First-principles data

crystal, symmetry, system, functional, remark, result, experiment
AgZnGaSe3, "Cm, #8", -, r2SCAN+rVV10, -, rms displacement along one axis at 0 K (Ag) 0.054 Å; rms displacement along one axis at 0 K (Zn) 0.050 Å; rms displacement along one axis at 0 K (Ga) 0.045 Å; rms displacement along one axis at 0 K (Se) 0.044 Å, -
bixbyite indium(III) oxide, -, "migration of the C(O)–v(O) pair, net charge 0", DFT-HSE06, "r2SCAN's barrier changed by -0.36 eV from the smaller supercell to the larger, so it may not be converged in the cell's size; this method missed its lab check", migration barrier (at least along [1 1 1]) 1.96 eV, -
Zr6Pt16Al7, Fm-3m, -, DFT-r2SCAN, -, states at Fermi level with spin-orbit coupling 0.46 per eV per atom; cohesive energy with spin-orbit coupling 6.01 eV/atom, -
MgInVO4, P4122, at 300 K, r2SCAN+U, -, lattice thermal conductivity 17 W/(m K); isotopically pure lattice thermal conductivity 17 W/(m K); lattice thermal conductivity in 100 nm grains 8.4 W/(m K); lattice thermal diffusivity 6.4 mm²/s; isochoric heat capacity 2.73 MJ/(m³ K); heat capacity weighted anharmonic linewidth percent of frequency 1.2, -
CsHgRuBr6, "C2, #5", -, r2SCAN+rVV10, -, mean spins with what they induce (Ru) 1 μB, -
SrCa2Au, "Pnma, #62", -, DFT-r2SCAN, elastically unstable, elastic constant (C44) -1.0 GPa; elastic constant (C55) 13.8 GPa; elastic constant (C66) 13.8 GPa, -
scandium monotelluride, "P6_3/mmc, #194", -, DFT-r2SCAN, -, volume 25.4 Å³/atom, "volume 24.71 Å³/atom (293 K, diffraction)"
RuMo2Se4, "P-1, #2", "antimony dopant on a selenium site (Sb(Se)), site 2i at 0.12 0.28 0.88", r2SCAN with HSE06 band edges, -, transition level above valence band (0/-1) 0.26 eV; transition level below conduction band (0/-1) 0.66 eV, -
V2Ru3Ge, "Cmmm, #65", -, DFT-r2SCAN, -, shear modulus 122 GPa; Young's modulus 315 GPa; Poisson ratio 0.29; density 9.85 g/cm³; hydrostatic bulk modulus 254 GPa; universal anisotropy index 0.06, -
"junction between Ga0.5Al0.5N and Ga0.75Al0.25N, strained to AlN (0001)", -, -, HSE06+SOC, this method failed a lab check: barrier for holes, hole barrier from the first layer into the second -0.199 eV, -
AgGeTe3, "R3m, #160", -, r2SCAN+D4, -, formation energy 0.02 eV/atom, -
rubidium tetrathiomolybdate, "Pnma, #62", -, DFT-HSE06, -, calculated band gap 2.29 eV, -
schafarzikite-type zinc antimonite, -, at 300 K, DFT-r2SCAN, -, median free path (heat carriers) 7.9 nm; median speed (heat carriers) 1.9 km/s; median lifetime (heat carriers) 5.0 ps, -
CuCoZrS4, "Imma, #74", -, DFT-r2SCAN, -, formation energy -0.96 eV/atom, -
Cd2HgSeTe2, P1, -, PBEsol0, -, volume 31.8 Å³/atom, -
interfacial W_Ti in TiSi(111)/Si(001), -, 1.12×10¹⁴ per cm², DFT-HSE06, an idealized interface; the same calculation in r2SCAN failed its lab check, "energy relative to the main interface site (in place of Ti, in the second atomic layer of TiSi) 0.00 eV; energy relative to the main interface site (in place of Ti, in the interior of TiSi) 0.50 eV", -
Ag3Hf2F14, P-1, -, r2SCAN and HSE06, -, highest polar longitudinal frequency 639 cm-1, -
In2Ga2Sb3As, "P3m1, #156", -, PET-MAD-S 1.6 (machine-learned potential), -, bulk modulus 47 GPa, -
Al2GeS, "I-42d, #122", face: (0 0 1), DFT-r2SCAN, -, mean surface energy of the equilibrium shape 0.82 J/m²; share of the equilibrium shape on its main form of face 49 %; flatness of the equilibrium shape 1; elongation of the equilibrium shape 1.12; sphericity of the equilibrium shape 0.94; formation energy of a 5 nm particle -0.363 eV per atom, -
TaN(10-10) (P-62m)/orthorhombic LaScO3(001) interface, -, -, r2SCAN+rVV10, -, shortest distance across 2.04 Å; interface dipole 1.65 eV, -
Sr2RhPt3Ge4, "P-4m2, #115", -, DFT-r2SCAN, -, "sizes of spin moments (with spin-orbit coupling, Rh) 0.22 μB; net spin moment (with spin-orbit coupling) 0.35 μB per formula unit", -
Ba2Ag2Te3, "C2/m, #12", -, r2SCAN+rVV10, -, mean Bader basin volume (Ag) 23.2 Å³; mean Bader basin volume (Ba) 28.5 Å³; mean Bader basin volume (Te) 42.6 Å³, -
PtInS, "Pmn2_1, #31", -, DFT-r2SCAN, -, states at the Fermi level per eV per atom of its element (Pt 5d) 0.18; states at the Fermi level per eV per atom of its element (In 5s) 0.097; states at the Fermi level per eV per atom of its element (In 5p) 0.24; states at the Fermi level per eV per atom of its element (S 3p) 0.17, -
(001)-oriented Cu2GaAlSe2S2 surface, "C2, #5", "CuGaSe2 termination above CuAlS2, from the bulk band edges", DFT-r2SCAN, -, surface electron affinity 3.95 eV, -
NH4H2PO3, "P2_1/c, #14", -, r2SCAN+rVV10 shifted to the HSE06 gap, -, onset of direct absorption at 1 per μm 8.44 eV; calculated onset above band gap 0.08 eV; onset of direct absorption at 10 per μm 8.73 eV; direct absorption at 589 nm 0.00 per μm; efficiency of an ideal solar cell 0.5 μm thick by direct absorption 0.0 %, -
CaCo5As3, "Cmcm, #63", -, DFT-r2SCAN, -, largest spin moment within a sphere 1.31 μB; best other order less best altermagnet -86 meV per magnetic atom, -
C8H24Cl2CuN4O8, "P-1, #2", -, r2SCAN+rVV10, -, shear modulus 6.9 GPa; Young's modulus 17.9 GPa; Poisson ratio 0.31; density 1.84 g/cm³; hydrostatic bulk modulus 14.4 GPa; universal anisotropy index 1.4, -
maxwellite-type NaFe(SO4)F, -, -, r2SCAN+U and HSE06, -, strongest infrared line 1091 cm-1; strongest infrared line's intensity 981 km/mol; total infrared intensity 3895 km/mol; highest polar longitudinal frequency 1193 cm-1, -
Sr2IrSn8, P4/mmm, -, DFT-r2SCAN, "metallic, and in good metals electrons carry most of the heat", bulk over shear modulus 1.85; longitudinal sound speed 3.63 km/s; transverse sound speed 2.03 km/s; mean sound speed 2.26 km/s; Debye temperature 227 K; minimum lattice thermal conductivity 0.48 W/(m K), -
Hf2TiSe4Te2, -, "neutral missing selenium atom (v(Se)) (site 2 of 4) in a sheet, 27-atom cell", DFT-r2SCAN, -, density of states within about 0.4 eV of the Fermi level 0.500 states/eV per atom, -
Ta2Fe4GaAl, P4/mmm, -, DFT-HSE06, -, calculated band gap 1.68 eV, -
Cs2TeI6, Fm-3m, Sr on Cs's site, r2SCAN+rVV10 with HSE06 band edges, further charges may be stable, zero phonon line (hole capture at charge 0) 1.40 eV; relaxation energy (hole capture at charge 0) 0.60 eV; mean phonon energy (hole capture at charge 0) 10 meV; lower bound on the Huang Rhys factor (hole capture at charge 0) 60.5; classical barrier to nonradiative capture (hole capture at charge 0) 0.26 eV; emission peak if radiative (hole capture at charge 0) 0.80 eV, -